Calculated properties

According to HSE06, RbLi₂P in Pmmn has a calculated energy gap of 1.51 eV.
According to r²SCAN, CsNa₂Sc₃Se₆ in Cm has a mean atomic volume of 26.1 Å³ per atom.
At the r2SCAN with HSE06 band edges level, Ni_Mg in magnesium germanium nitride in I4̄2d (Δμ from equilibrium with the host's decomposition products) shows a midgap formation energy of 2.69 eV.
At the r2SCAN+rVV10 level, tin ditelluride in Pbca shows a calculated energy gap of 0.00 eV.
According to PBEsol, LaScO₂S in P4mm has a min. optical phonon freq. at Γ (imag. as negative) of 176.0 1/cm, a relative permittivity εr (electronic contribution, averaged over directions) of 5.159, a directionally averaged lattice thermal conductivity κL at room temperature of 16.26 W m⁻¹ K⁻¹, a 300 K lattice thermal conductivity (LTC) transverse to the c axis of 18.82 W m⁻¹ K⁻¹, a directionally averaged lattice thermal conductivity at room temperature without isotope scattering of 16.30 W m⁻¹ K⁻¹ and a static refractive index n(0) averaged over directions of 2.271.
At the HSE06 level, Mg8ZnN6 in P63/mcm shows a calculated minimum direct band gap of 2.20 eV, a calculated density of 3.08 g/cm^3 and an energy relative to the most stable decomposition products of 53 meV per atom.
At the r²SCAN level, SrLaInO₄ in Pca2₁ shows a m*h,b of 0.68 m₀ and a c-axis hole mass mh,c of 1.2 m₀.
At the PBE level, lanthanum hexaboride in Pm3̄m shows a mean atomic volume of 10.2 Å³ per atom. Measurements on it find a volume of 10.26 Å³/atom (diffraction).
According to r²SCAN, Tb₂BiO₂ in I4/mmm has a stiffness matrix element C11 of 147 GPa, a stiffness matrix element C12 of 71.8 GPa, a stiffness matrix element C13 of 37.3 GPa, a stiffness matrix element C33 of 119 GPa, a stiffness matrix element C44 of 24.0 GPa and a stiffness matrix element C66 of 61.4 GPa.
According to r²SCAN, Zr₄MnBi in Pnma has a Zr 4d projected DOS at the Fermi level (states/eV per Zr atom) of 0.67, a Mn 3d projected DOS at the Fermi level (states/eV per Mn atom) of 0.32, a Bi 6s projected DOS at the Fermi level (states/eV per Bi atom) of 0.009 and a Bi 6p projected DOS at the Fermi level (states/eV per Bi atom) of 0.068.
At the HSE06 level, RbMgVBr₆ in C2 shows a max. abs. magnetic moment per V atom (within atomic spheres) of 1.84 Bohr magnetons.
At the HSE06 with spin–orbit coupling level, negative charge carriers (e⁻) in AgZn₂GaSe₄ in Pm shows a peak thermoelectric power factor per relaxation time at 900 K for a thermopower magnitude of 100 μV/K or more of 7.2 ×10¹⁰ W/(m K² s).
At the r²SCAN level, MnPd₆Cu in Fm3̄m shows a compression modulus of 169 GPa.
According to r²SCAN, La₂Ni₂In in P4/mbm has a resistivity ρa at room temperature of 76 μΩ cm and a resistivity parallel to c at room temperature of 53 μΩ cm. When La2Ni2In (P4/mbm) is measured, the resistivity is 63 μΩ cm (tetragonal Mo2FeB2 type, single crystal, along c, 300 K, electrical transport).
At the r²SCAN level, Sr₃Pt₂Ga₄ in C2/m shows a mean net atomic charge of Sr from Bader analysis of 1.37 e, a mean net atomic charge of Pt from Bader analysis of -1.52 e and a mean net atomic charge of Ga from Bader analysis of -0.27 e.
According to r²SCAN, Ta₂PtCu in Pmm2 has a total DOS at the Fermi energy calculated with SOC of 0.65 per eV per atom and an atomisation energy per atom including spin-orbit effects of 6.34 eV atom⁻¹.
At the r2SCAN+D3(BJ) level, Na₂CaCl₄ in C2/m (remark: doubtful) shows an orientationally averaged effective hole mass (harmonic average) of 3.272 m₀.
According to HSE06+D3(BJ), C₁₀H₉NO₂ in P2₁ (at p = 1 GPa) has a calculated minimum direct band gap of 4.033 eV.
According to r2SCAN+rVV10, Cs₂Pd₃Se₄ in Fmmm has a Cs 5p orbital occupancy per atom of 6.0, a cesium 5p band centre (filled states only, valence band top at zero) of -8.62 eV, a Pd 4d orbital occupancy per atom of 9.0, a palladium 4d band centre (filled states only, valence band top at zero) of -2.45 eV, a Se 4p orbital occupancy per atom of 4.6 and a selenium 4p band centre (filled states only, valence band top at zero) of -2.74 eV.
According to r²SCAN, ordered Hf₁.₅Zr₀.₅Sn in P4̄m2 (biaxially strained by -1% in the (001) plane) has a calculated energy gap of 0.00 eV.
According to OFR2, MnPd3Pt2 in C2 (remark: not the ground state) has a magnetization M of 0.79 μ_B/atom.
According to r²SCAN, RhNiPt₂Al₄ in Imm2 (-1.6% uniaxial deformation along [010]) has a lattice constant b of 5.868 angstrom, a calculated density of 10.15 g/cm^3, a mean distance to the closest neighbouring atom of 2.572 angstrom and an average strain perpendicular to the loading direction of 0.825 %.
According to r²SCAN, a (011̄2)-oriented surface of Ca₄IrO₆ in R3̄c (outermost layer a half layer of Ca, subsurface O) has a mean of the two principal surface stresses (tension positive) of 1.3 N/m.
At the HSE06 with spin–orbit coupling level, LaAsS in Pnma shows an intrinsic σ/τ at room temperature of 0.94 ×10¹⁸ per Ω m s, an intrinsic σ/τ at 600 K of 4.4 ×10¹⁸ per Ω m s and an intrinsic σ/τ at 900 K of 8.3 ×10¹⁸ per Ω m s.
According to r2SCAN+rVV10, Ba₃Zn₂Bi₂Sb₂ in C2/m has an average Bader volume of Ba of 29.3 Å3, an average Bader volume of Zn of 20.0 Å3, an average Bader volume of Bi of 46.5 Å3 and an average Bader volume of Sb of 42.4 Å3.
At the r²SCAN level, La₄In₅ in P6₃/mcm shows a lightness in the CIE L*a*b* color space of 84, a CIE a* of -2, a CIE b* of 7 and a C* (CIELAB color) of 8.
According to r²SCAN, Hf4Fe2In3Sn2 in P2/m has a Hf 5d projected DOS at the Fermi level (states/eV per Hf atom) of 0.38, a Fe 3d projected DOS at the Fermi level (states/eV per Fe atom) of 0.40, an In 5s projected DOS at the Fermi level (states/eV per In atom) of 0.032, an In 5p projected DOS at the Fermi level (states/eV per In atom) of 0.17, a Sn 5s projected DOS at the Fermi level (states/eV per Sn atom) of 0.054 and a Sn 5p projected DOS at the Fermi level (states/eV per Sn atom) of 0.20.
According to r²SCAN, K₃VMo₃O₁₃·2H₂O in C2/m has a stiffness matrix element C44 of 14.9 GPa, a stiffness matrix element C55 of 17.3 GPa, a stiffness matrix element C66 of 19.9 GPa, a stiffness matrix element C15 of -0.7 GPa, a stiffness matrix element C25 of 3.1 GPa and a stiffness matrix element C35 of -6.9 GPa.
According to LDA, TiVGe in I4/mmm has a density of states within about 0.2 eV of the Fermi energy of 0.604 states/eV per atom.
At the r²SCAN level, Ba2CuF6 in Cmce shows an opposite-spin valence band edge below the VBM of 0.38 eV and an opposite-spin conduction band edge above the CBM of 3.44 eV.
At the HSE06+D3(BJ) level, ordered Ge₀.₆Sn₀.₄SSe in P3m1 shows a conduction-band effective mass of 0.38 m₀.
According to r²SCAN, Y8GaAl2 in C2/m has an Al 3p orbital occupancy per atom of 2.5 and a DOS-weighted average of E − EF over occupied Al 3p states of -1.67 eV.